RbLiLa2Se4 [Cmcm, No. 63], at 300 K by r²SCAN+rVV10 → phonon thermal conductivity 1.8 W m-1 K-1, phonon thermal conductivity of the isotopically pure crystal 1.8 W m-1 K-1, phonon thermal conductivity for a grain size of 100 nm 1.4 W m-1 K-1, lattice heat diffusivity 1.4 mm²/s, isochoric heat capacity per unit volume 1.31 MJ/(m³ K), anharmonic linewidth/frequency (heat-capacity-weighted, %) 1.9
Cr5B3 [I4/mcm], at 300 K by r²SCAN (remark: metallic, and in good metals electrons carry most of the heat; the lattice part leaves out scattering by electrons, so may be too high) → κph ∥ a 58 W m-1 K-1, κL,b 58 W m-1 K-1, lattice thermal conductivity along [001] 44 W m-1 K-1 [experiment: thermal conductivity = 15.8 W/(m K) (Cr5B3 type), thermal conductivity = 15.8 W/(m K) (293 K)]
BiCrSnO6 [P42nm], at 600 K by r²SCAN+U → κph ∥ a 8.7 W m-1 K-1, κL,b 8.7 W m-1 K-1, lattice thermal conductivity along [001] 9.4 W m-1 K-1
Ba3MnSb2O9 [C2/c, No. 15], at 300 K by r²SCAN+U → κph ∥ a 1.7 W m-1 K-1, κL,b 1.7 W m-1 K-1, lattice thermal conductivity along [001] 1.8 W m-1 K-1
Y3ONTe2 [Pnma, No. 62], at 300 K by r²SCAN → phonon thermal conductivity 2.7 W m-1 K-1, phonon thermal conductivity of the isotopically pure crystal 2.7 W m-1 K-1, phonon thermal conductivity for a grain size of 100 nm 2.1 W m-1 K-1, lattice heat diffusivity 1.7 mm²/s, isochoric heat capacity per unit volume 1.56 MJ/(m³ K), anharmonic linewidth/frequency (heat-capacity-weighted, %) 1.4
Ba2MgP2 [Ibam, No. 72], at 600 K by r²SCAN+rVV10 → κph ∥ a 0.96 W m-1 K-1, κL,b 0.88 W m-1 K-1, lattice thermal conductivity along [001] 1.5 W m-1 K-1
Ba3In2As4 [C2/m, No. 12], at 300 K by r²SCAN+rVV10 → phonon thermal conductivity 1.5 W m-1 K-1, phonon thermal conductivity of the isotopically pure crystal 1.5 W m-1 K-1, phonon thermal conductivity for a grain size of 100 nm 1.2 W m-1 K-1, lattice heat diffusivity 1.2 mm²/s, isochoric heat capacity per unit volume 1.29 MJ/(m³ K), anharmonic linewidth/frequency (heat-capacity-weighted, %) 1.8
CuMg2(PO4)2 [P-1, No. 2], at 300 K by r²SCAN → phonon thermal conductivity 12 W m-1 K-1, phonon thermal conductivity of the isotopically pure crystal 12 W m-1 K-1, phonon thermal conductivity for a grain size of 100 nm 7.7 W m-1 K-1, lattice heat diffusivity 5.0 mm²/s, isochoric heat capacity per unit volume 2.45 MJ/(m³ K), anharmonic linewidth/frequency (heat-capacity-weighted, %) 1.2
Ru7IrO16 [Immm, No. 71], at 600 K by r²SCAN → κph ∥ a 19 W m-1 K-1, κL,b 20 W m-1 K-1, lattice thermal conductivity along [001] 24 W m-1 K-1
MnPS3 [R-3, No. 148], at 300 K by r²SCAN+rVV10 → phonon thermal conductivity 4.7 W m-1 K-1, phonon thermal conductivity of the isotopically pure crystal 4.7 W m-1 K-1, phonon thermal conductivity for a grain size of 100 nm 3.0 W m-1 K-1, lattice heat diffusivity 2.7 mm²/s, isochoric heat capacity per unit volume 1.75 MJ/(m³ K), anharmonic linewidth/frequency (heat-capacity-weighted, %) 2.0 [experiment: MnPS3 (C2/m): thermal conductivity = 6.3 W/(m K) (single crystal, in the basal plane, 300 K, time-resolved magneto-optical Kerr effect)]
SrCa2Bi2 [P-3m1, No. 164], at 600 K by r²SCAN+rVV10 → κph ∥ a 1.2 W m-1 K-1, κL,b 1.2 W m-1 K-1, lattice thermal conductivity along [001] 1.3 W m-1 K-1
Ba5Te4Se [Immm, No. 71], at 300 K by r²SCAN+rVV10 → phonon thermal conductivity 4.5 W m-1 K-1, phonon thermal conductivity of the isotopically pure crystal 4.5 W m-1 K-1, phonon thermal conductivity for a grain size of 100 nm 3.2 W m-1 K-1, lattice heat diffusivity 4.6 mm²/s, isochoric heat capacity per unit volume 0.98 MJ/(m³ K), anharmonic linewidth/frequency (heat-capacity-weighted, %) 1.2